DFT results

Calculations on AgMg2GaSe4 (I-42m) (at 300 K) with r2SCAN+rVV10 yield an a-axis lattice thermal conductivity of a single 100 nm grain of 1.5 W/(m·K), a single-grain lattice thermal conductivity κl (b axis, 100 nm grain) of 1.5 W/(m·K) and a phonon thermal conductivity in the c direction inside one 100 nm grain of 1.4 W/(m·K).

Calculations on the tetragonal CdSnAs2(110)/tetragonal CuInTe2(110) heterojunction with r2SCAN+rVV10 with dielectric-dependent hybrid r2SCAN band edges (remark: not checked against measurements) yield a valence band offset ΔEv (positive if lower in CuInTe2) of -0.22 eV and a conduction band offset ΔEc (positive if lower in CuInTe2) of -0.81 eV.

Calculations on Pb2MgSnS5 (Cmc21) with r2SCAN+rVV10 yield a calculated band-gap energy of 0.87 eV.

With r2SCAN+rVV10, we obtain for Au3NbSe4 (P-43m) an energy above the ground-state hull of 106 meV per atom, a cohesive energy of 3.95 eV per atom, a theoretical density of 7.68 g/cm^3 and a SOC-corrected formation energy of -0.318 eV per atom.

Calculations on ScPtGaSi (C2/m) with r2SCAN yield a Ga 4p orbital occupancy per atom of 2.4, an occupied Ga 4p band centre relative to EF of -4.18 eV, a Si 3p orbital occupancy per atom of 3.0 and an occupied Si 3p band centre relative to EF of -4.72 eV.

Calculations on BaPt4As6 (C2/c) with r2SCAN+SOC (remark: The undoped crystal's own electrons and holes change the coefficient by 10 μV/K or more up to 10¹⁸ per cm³ at 600 K and up to 10¹⁹ at 900 K, and the second set's often at heavier doping and lower temperature too. Those values, of which some even have their sign reversed, hang on the gap, and on giving electrons and holes the same relaxation time. r2SCAN usually makes a gap too narrow. HSE06 gives these bands a gap of 0.64 eV) yield a Seebeck coefficient at zero doping and T = 300 K of -132 μV K⁻¹, a Seebeck coefficient at zero doping and T = 600 K of -76 μV K⁻¹ and a Seebeck coefficient at zero doping and T = 900 K of -75 μV K⁻¹.

With r2SCAN, we obtain for ZrN (P63/mmc) a formation energy per atom of -1.81 eV per atom. Experimentally, ZrN (Fm-3m) has a formation enthalpy of -367.8 kJ/mol (powder, combustion calorimetry).

Calculations on Sr2AgGa (Fm-3m) with PBEsol (remark: without LO-TO splitting) yield a maximum zone-center phonon frequency (no LO-TO splitting) of 124 cm^-1.

With r2SCAN+rVV10 with HSE06 band edges, we obtain for monolayer α-In2Se3 (octahedral In down) on TiN(110) (remark: the sheet didn't stay whole; this method failed a lab check: a barrier's change between two contacts, against spectra) an n-type Schottky barrier height of -0.0563 eV and a p-type Schottky barrier height of 1.59 eV.

Calculations on La2PtNiZn4 (Amm2) (on the lattice of La2PtAuZn4) with HSE12 yield a calculated band-gap energy of 0.00 eV.

With r2SCAN, we obtain for Ba2BiIrO6 (P-1) a single-crystal elastic constant C11 of 197 GPa, a single-crystal elastic constant C12 of 101 GPa, a single-crystal elastic constant C13 of 107 GPa, a single-crystal elastic constant C22 of 200 GPa, a single-crystal elastic constant C23 of 114 GPa and a single-crystal elastic constant C33 of 199 GPa.

With MACE-MPA-0 (machine-learned potential), we obtain for Ag3CuCl4 (I-42m) (+3.6% biaxial strain in the (100) plane, other dimensions held) a lowest optical-branch frequency at the BZ center (negative for an imaginary mode) of 35.70 cm^-1.